When Ba$_{2}$CuO$_{2}$Cl (space group R$\bar{3}$m, No. 166) is calculated with DFT-LDA, the theoretical minimum direct band gap is 2.250 eV.
When zinc-blende beryllium selenide (space group F$\bar{4}$3m, No. 216) is calculated with HSE06@PBE, the theoretical minimum direct band gap is 5.502 eV. As measured, it has a smallest direct gap of 5.5 eV (zincblende, direct gap at zone centre).
When a freestanding sheet of ScSbSeTe$_{2}$ is calculated with PBE+D3(BJ), the theoretical minimum direct band gap is 0.924 eV.
We ran DFT-LDA on CdHgZn$_{3}$S$_{5}$ (space group R3m, No. 160) (under biaxial strain of -0.75% in the (11$\bar{2}$0) plane) and found that its theoretical minimum direct band gap is 0.609 eV.
When GaAlB$_{2}$N$_{4}$ (space group P3m1, No. 156) (external pressure of 4 GPa) is calculated with rev-vdW-DF2, the theoretical minimum direct band gap is 2.581 eV.
We ran HSE06@PBE on rosiaite-type lead metaantimonate (under biaxial strain of +2% in the (0001) plane) and found that its theoretical minimum direct band gap is 3.185 eV.
When ordered Ge$_{2.5}$Si$_{0.5}$N$_{4}$ (space group I$\bar{4}$, No. 82) (under biaxial strain of -1.5% in the (001) plane) is calculated with HSE06@PBE, the theoretical minimum direct band gap is 3.652 eV.
We ran DFT-LDA on gallium monoarsenide (external pressure of 8 GPa) and found that its theoretical minimum direct band gap is 1.134 eV. When GaAs (F-43m) at ambient pressure is measured, the band gap is 1.43 eV (bulk).
We ran GW (G₀W₀@PBE) on zinc-blende aluminum monophosphide (under biaxial strain of -1% in the (001) plane) and found that its theoretical minimum direct band gap is 4.238 eV. In experiments on unstrained AlP (cubic, F-43m), the smallest direct gap is 3.6 eV (4.2 K, at Γ point).
When the (100) face of β-NaFeO2-type magnesium silicon nitride (film 13.2 angstroms in thickness) is calculated with DFT (PBE), the theoretical minimum direct band gap is 2.384 eV. As measured, MgSiN2 (Pna21) has a smallest direct gap of 6.35 eV (film, optical transmittance).
When GaIn$_{2}$P$_{3}$ (space group P3m1, No. 156) is calculated with HSE03, the theoretical minimum direct band gap is 1.262 eV.
We ran PBE0@PBE on MgCdZn$_{2}$O$_{4}$ (space group Amm2, No. 38) (uniaxial [100] strain of +1%) and found that its theoretical minimum direct band gap is 2.978 eV.
When Sn2MgO3 (space group P4/nmm) (-2.25% biaxial strain in the (001) plane) is calculated with PBE0@PBE, the theoretical minimum direct band gap is 3.381 eV.
When B$_{3}$N$_{2}$As (space group I$\bar{4}$m2, No. 119) is calculated with GW (G₀W₀@PBE), the theoretical minimum direct band gap is 1.886 eV.
When BeZn$_{2}$S$_{2}$Se (space group P3m1, No. 156) ((0001) biaxial strain, ε$_{∥}$ = +3%, ε$_{⊥}$ = 0) is calculated with HSE06@PBE, the theoretical minimum direct band gap is 2.955 eV.
We ran HSE06 hybrid DFT on wurtzite BP (space group P63mc) (+2% biaxial strain in the (0001) plane, other dimensions held) and found that its theoretical minimum direct band gap is 3.546 eV. Measurements on BP (F-43m) find a smallest direct gap of 4.25 eV (film, photo- and electroreflectance).
When BaCa$_{2}$As$_{2}$ (space group P$\bar{3}$m1, No. 164) is calculated with HSE06@PBE, the theoretical minimum direct band gap is 2.251 eV.
We ran DFT (PBE) on AlSb (space group F-43m) (+4.5% biaxial strain in the (001) plane) and found that its theoretical minimum direct band gap is 0.910 eV. In experiments on unstrained AlSb (F-43m), the smallest direct gap is 2.15 eV.
We ran HSE06 hybrid DFT on Bi$_{4}$PO$_{4}$I (space group C2/m, No. 12) and found that its theoretical minimum direct band gap is 0.860 eV.
We ran HSE06 hybrid DFT on indium monophosphide ([111] axis strained by -1.5%, remaining dimensions unchanged) and found that its theoretical minimum direct band gap is 1.342 eV. In experiments on unstrained InP (cubic (-43m), F-43m), the band gap is 1.35 eV.
When MgZnO2 (space group I-42d) is calculated with r2SCAN meta-GGA, the theoretical minimum direct band gap is 2.567 eV. Measurements on MgZnO2 (alloy, P63mc) find a band gap of 4.5 eV (film).
When wurtzite zinc telluride (space group P6$_{3}$mc, No. 186) (under biaxial strain of -3.6% in the (0001) plane) is calculated with WC, the theoretical minimum direct band gap is 1.167 eV. Measurements on ZnTe (P63mc) find a band gap of 2.3 eV (nanostructure, micro-photoluminescence of single nanowires at room temperature).
When zinc-blende CdSe (space group F-43m) is calculated with HSE06 hybrid DFT, the theoretical minimum direct band gap is 1.503 eV. Experimentally, it has a band gap of 1.7 eV (sphalerite, 300 K, direct).
When rock-salt barium monosulfide (under biaxial strain of +1% in the (001) plane) is calculated with HSE06@PBE, the theoretical minimum direct band gap is 3.169 eV. As measured, unstrained BaS (NaCl type, Fm-3m) has a smallest direct gap of 3.94 eV (single crystal, 2 K, direct gap at X point).
We ran HSE06 hybrid DFT on the (11$\bar{2}$0) face of Al$_{2}$CS (space group R3m, No. 160) (film 3.4 angstroms in thickness) and found that its theoretical minimum direct band gap is 2.646 eV.
We ran DFT (PBEsol) on zircon-type lanthanum(III) phosphate and found that its theoretical minimum direct band gap is 5.032 eV. In the lab, LaPO4 (P21/c) shows a band gap of 8.7 eV.
When cubic diamond (carbon) (under biaxial strain of -0.8% in the (001) plane) is calculated with GW (G₀W₀@PBE), the theoretical minimum direct band gap is 7.316 eV. In the lab, unstrained C (diamond, Fd-3m) shows a smallest direct gap of 7.3 eV (298 K).
We ran DFT (PBE) on a sheet of GeBi2Te4 and found that its theoretical minimum direct band gap is 1.184 eV.
When Mg$_{3}$S$_{2}$Se (space group I$\bar{4}$m2, No. 119) is calculated with PBE0@PBE, the theoretical minimum direct band gap is 4.678 eV.
When Ba$_{2}$AgSb (space group Fm$\bar{3}$m, No. 225) is calculated with r2SCAN meta-GGA, the theoretical minimum direct band gap is 0.843 eV.
We ran GW (G₀W₀@PBEsol) on zinc-blende magnesium selenide (space group F$\bar{4}$3m, No. 216) and found that its theoretical minimum direct band gap is 4.060 eV. As measured, it has a band gap of 4.0 eV (zincblende).
We ran PBE0 on LiScS$_{2}$ (space group R$\bar{3}$m, No. 166) (uniaxial [1$\bar{1}$00] strain of +2.25%) and found that its theoretical minimum direct band gap is 4.239 eV.